Simulation summary

Crystal	Space group	Theory	Remark	Volume [Å^3/atom]	measured
InGaS2	Cm	r2SCAN+rVV10	-	23.9	-
Li₃N (lithium nitride)	#225	r²SCAN	-	7.6	Li3N (P6/mmm): volume 11.36 Å³/atom (diffraction)
BaMoO₄ (barium molybdate)	#141	r²SCAN	-	19.1	BaMoO4 (I41/a): volume 16.67 Å³/atom (298 K, diffraction)
ScNi3B	Pm-3m	GGA-PBE	-	12.0	-
GeSiH6Br2	Pc	r2SCAN+D4	-	17.4	-
RbTaCl6	C2/c	r2SCAN+rVV10	-	26.7	-
wurtzite mercury sulfide	#186	GGA-PBEsol	doubtful	25.5	HgS (F-43m): volume 25.05 Å³/atom (diffraction)
GaB₂P₃	#156	GGA-PBEsol	-	14.1	-